Computed values

Crystal; Symmetry; measured; Functional; Result
PdN2O6; #14; -; r²SCAN+rVV10; "G-modulus 14.8 GPa; Young's modulus 38.7 GPa; Poisson's coefficient ν 0.31; ρ_calc 3.63 g/cc; inverse volume compressibility 26.8 GPa; A^U 2.8"
Pt2IrO6; P-31m; -; r²SCAN+rVV10; "G-modulus 60 GPa; Young's modulus 149 GPa"
V3Si2O7; #12; -; r²SCAN+U; "G-modulus 46 GPa; Young's modulus 115 GPa"
GaCoLa3S7; #173; -; r2SCAN; "G-modulus 27.1 GPa; Young's modulus 70.3 GPa; Poisson's coefficient ν 0.30; ρ_calc 4.67 g/cc; inverse volume compressibility 56.2 GPa; A^U 1.3"
AlAgPd4; #123; -; r2SCAN; "G-modulus 52.5 GPa; Young's modulus 142 GPa; Poisson's coefficient ν 0.35; ρ_calc 10.4 g/cc; inverse volume compressibility 160 GPa; A^U 1.3"
CaIrF6; R-3; -; r2SCAN; "G-modulus 12 GPa; Young's modulus 29 GPa"
Sr2TiO9P2; #9; -; r2SCAN; "G-modulus 56.7 GPa; Young's modulus 144 GPa; Poisson's coefficient ν 0.27; ρ_calc 4.18 g/cc; inverse volume compressibility 104 GPa; A^U 0.67"
Mg4MnTe4Se; I-4; -; r²SCAN+rVV10; "G-modulus 13.6 GPa; Young's modulus 36.7 GPa; Poisson's coefficient ν 0.35; ρ_calc 3.92 g/cc; inverse volume compressibility 41.6 GPa; A^U 1.0"
GaZnLa2C2; #8; -; r2SCAN; "G-modulus 31 GPa; Young's modulus 81.4 GPa"
TiTe4; P4/mcc; -; r2SCAN; "G-modulus 22 GPa; Young's modulus 54 GPa"
AlNi3Mg2; #166; -; r2SCAN; "G-modulus 72.9 GPa; Young's modulus 182 GPa; Poisson's coefficient ν 0.25; ρ_calc 5.14 g/cc; inverse volume compressibility 123 GPa; A^U 0.22"
ZrHfB4; #191; ZrHfB4 (alloy, P6/mmm): Young's modulus 528.2 GPa (98% dense, micro-indentation); r2SCAN; "G-modulus 247 GPa; Young's modulus 557 GPa; Poisson's coefficient ν 0.13; ρ_calc 8.59 g/cc; inverse volume compressibility 249 GPa; A^U 0.14"
Mn5Si3; #65; Mn5Si3 (hexagonal, P63/mcm): density 6.02 g/cm³ (theoretical density); r2SCAN; "G-modulus 85.3 GPa; Young's modulus 204 GPa; Poisson's coefficient ν 0.20; ρ_calc 6.20 g/cc; inverse volume compressibility 111 GPa; A^U 0.54"
Cr3Mo3Ge2; #25; -; r2SCAN; "G-modulus 109 GPa; Young's modulus 267 GPa; Poisson's coefficient ν 0.23; ρ_calc 8.69 g/cc; inverse volume compressibility 165 GPa; A^U 0.12"
AuPdZrMg; #216; -; r2SCAN; "G-modulus 31.3 GPa; Young's modulus 87.0 GPa; Poisson's coefficient ν 0.39; ρ_calc 9.65 g/cc; inverse volume compressibility 130 GPa; A^U 0.23"
ZnCu6Si; #187; -; r2SCAN; "G-modulus 52 GPa; Young's modulus 139 GPa"
Au6PtPd; #123; -; r2SCAN; "G-modulus 22.3 GPa; Young's modulus 64.0 GPa; Poisson's coefficient ν 0.44; ρ_calc 18.3 g/cc; inverse volume compressibility 169 GPa; A^U 0.87"
YAsS; #62; -; r2SCAN; "G-modulus 59.8 GPa; Young's modulus 146 GPa; Poisson's coefficient ν 0.22; ρ_calc 5.21 g/cc; inverse volume compressibility 87.7 GPa; A^U 0.42"
Zn4Ni3Mn; #71; -; r2SCAN; "G-modulus 53.8 GPa; Young's modulus 144 GPa; Poisson's coefficient ν 0.34; ρ_calc 8.35 g/cc; inverse volume compressibility 145 GPa; A^U 4.0"
GaSm2Te; #166; -; r2SCAN; "G-modulus 29 GPa; Young's modulus 75 GPa"
C15 Ir2Sc; -; -; r2SCAN; "G-modulus 107 GPa; Young's modulus 279 GPa; Poisson's coefficient ν 0.30; ρ_calc 14.3 g/cc; inverse volume compressibility 236 GPa; A^U 0.32"
Ca2C; #123; -; r2SCAN; "G-modulus 18.7 GPa; Young's modulus 46.1 GPa; Poisson's coefficient ν 0.23; ρ_calc 1.80 g/cc; inverse volume compressibility 28.7 GPa; A^U 0.61"
Cu4Pd3Mn; #229; -; r2SCAN; "G-modulus 36 GPa; Young's modulus 100 GPa"
Al4ZnAs2Se4; #21; -; r²SCAN+rVV10; "G-modulus 33 GPa; Young's modulus 82 GPa"
Ir2Pb3; R-3c; -; r2SCAN; "G-modulus 17 GPa; Young's modulus 50 GPa"
Heusler GaCu2Sc; -; -; r2SCAN; "G-modulus 45.9 GPa; Young's modulus 122 GPa; Poisson's coefficient ν 0.33; ρ_calc 6.97 g/cc; inverse volume compressibility 119 GPa; A^U 1.3"
TaNb6Au; Amm2; -; r2SCAN; "G-modulus 53.5 GPa; Young's modulus 146 GPa; Poisson's coefficient ν 0.37; ρ_calc 10.9 g/cc; inverse volume compressibility 186 GPa; A^U 0.11"
Y4BSe3; #65; -; r2SCAN; "G-modulus 54.6 GPa; Young's modulus 133 GPa; Poisson's coefficient ν 0.22; ρ_calc 5.42 g/cc; inverse volume compressibility 80.1 GPa; A^U 0.33"
Mo4K3O12; #148; -; r²SCAN+U; "G-modulus 11 GPa; Young's modulus 28 GPa"
Pt7Pd2CaSr2; #166; -; r2SCAN; "G-modulus 59.5 GPa; Young's modulus 157 GPa; Poisson's coefficient ν 0.32; ρ_calc 13.1 g/cc; inverse volume compressibility 146 GPa; A^U 0.19"
TiBi12O20; #197; -; r²SCAN+rVV10; "G-modulus 36 GPa; Young's modulus 91 GPa"
MgSeO3; #62; -; r2SCAN; "G-modulus 44.0 GPa; Young's modulus 112 GPa; Poisson's coefficient ν 0.27; ρ_calc 3.64 g/cc; inverse volume compressibility 75.3 GPa; A^U 1.5"